compound, symmetry, case, expt., method, result
Ca3SiO5, P4/ncc, -, -, "PBEsol ΔSCF, scaled to measurement", estimated lowest 4f→5d absorption energy of Ce³⁺ 3.11 eV
Pb7SSe2Te4, P1, "Bi substituting for Te (site 4 of 4), 1 in 8", -, LDA, ΔE_sub 1.3 eV
Li3Y3HfS8, R-3m, -, -, r2SCAN, calculated lowest direct bandgap 2.09 eV; calculated Eg (with SOC) 2.06 eV
KFeO2, Cc, -, -, derived from the RPA on the spins' coupling (on r2SCAN+U's orbitals), ΔE_RPA = E(FM) − E(lowest antiparallel order) 318 meV per magnetic atom
Sc6Zn2ON, Fm-3m, -, -, r2SCAN, CIELAB lightness L* 78; a* -1; b* (CIELAB color) 0.00; C*ab 1
La2ScTiS6, P2_1/c, -, -, r2SCAN, electron density-of-states effective mass 5.9 m_e; effective DOS Nc (T = 300 K) 3.6e+20 cm⁻³; energy of the next same-spin conduction band above the lowest conduction band 0.01 eV; hole effective mass mh* 10 m_e; hole density-of-states effective mass 12 m_e; effective density of states for holes at T = 300 K 1.1e+21 cm⁻³
Co3Sn2, R-3m, -, -, r2SCAN, saturation magnetization 0.68 T; spin polarization P at the Fermi energy -25 %
SrMgF4, Cmc21, -, "SrMgF4 (Cmcm): density 3.9 g/cm³ (X-ray density, X-ray powder diffraction)", r2SCAN, shear modulus 35.5 GPa; elastic modulus (E) 91.9 GPa; Poisson's ratio 0.29; density 3.92 g/cm3; inverse volume compressibility 70.4 GPa; universal anisotropy 0.91